DFT results

chromium disilicide (CrSi2) in No. 70; HSE06; computed least direct gap 1.07 eV; computed band gap with spin-orbit coupling 0.71 eV; vs measured: CrSi2 (P6222): smallest direct gap 0.67 eV (optical absorption), band gap 0.35 eV
Ga4CdSb4S in No. 160; HSE06+D3; computed least direct gap 0.87 eV; computed band gap with spin-orbit coupling 0.63 eV; density 5.58 g/cm³; energy above competing phases 9 meV/atom
OsTl2Cl4F2 in No. 12; HSE06; computed least direct gap 2.11 eV
KSbO3 in R-3; HSE06; computed least direct gap 4.91 eV; density 4.49 g/cm³; energy above competing phases -82 meV/atom
CuNaS4O14 in No. 14; r²SCAN; computed least direct gap 1.20 eV
cesium praseodymium titanium selenide CsPrTiSe4 in No. 11; HSE06 (remark: 4f levels left out); computed least direct gap 2.58 eV
AgBrCl6 in No. 2; r2SCAN+rVV10; computed least direct gap 0.91 eV
Sc3O3N in No. 11; HSE06; computed least direct gap 2.47 eV; computed band gap with spin-orbit coupling 2.43 eV
Na3Mn2PuO6 in C2/m; r2SCAN+U; computed least direct gap 0.99 eV; computed band gap with spin-orbit coupling 1.10 eV
half-Heusler InLiGe; HSE06; computed least direct gap 0.12 eV; computed band gap with spin-orbit coupling 0.00 eV
FePS in No. 14; GW (G₀W₀@r2SCAN); computed least direct gap 1.00 eV; quasiparticle weight at valence top 0.69; quasiparticle weight at conduction bottom 0.68
CuSc2O6Te in No. 29; r2SCAN+rVV10; computed least direct gap 1.06 eV
yttrium molybdenum nitride YMoN3 in No. 40; r²SCAN; computed least direct gap 1.60 eV
cesium silver sulfide CsAg3S2 in No. 12; r²SCAN; computed least direct gap 0.77 eV
vanadium(III) fluoride (VF3) in No. 14; HSE06; computed least direct gap 2.88 eV
Al3Ca3SbSi2O14 in No. 150; r²SCAN; computed least direct gap 5.02 eV; computed band gap with spin-orbit coupling 4.89 eV
Ba3GeO5 in P-43m; HSE06; computed least direct gap 3.86 eV; computed band gap with spin-orbit coupling 3.85 eV
Ag3SO4Cl in No. 215; HSE06; computed least direct gap 4.37 eV; computed band gap with spin-orbit coupling 2.77 eV
thallium cadmium vanadium fluoride Tl3Cd2VF9 in No. 164; HSE06; computed least direct gap 1.45 eV
rubidium indium actinium chloride RbIn2AcCl6 in No. 146; HSE06; computed least direct gap 4.28 eV; computed band gap with spin-orbit coupling 4.13 eV; computed least direct gap with spin-orbit coupling 4.26 eV
ZrCaTeO6 in No. 163; HSE06; computed least direct gap 5.02 eV; computed band gap with spin-orbit coupling 4.98 eV; computed least direct gap with spin-orbit coupling 5.01 eV
actinium copper zirconium nitride AcCuZr2N4 in No. 63; HSE06; computed least direct gap 0.88 eV; computed band gap with spin-orbit coupling 0.83 eV; computed least direct gap with spin-orbit coupling 0.87 eV
barium tetrafluoroborate (Ba(BF4)2) in No. 118; HSE06; computed least direct gap 10.08 eV
Cd2O3H2 in No. 164; HSE06; computed least direct gap 2.24 eV; computed band gap with spin-orbit coupling 2.21 eV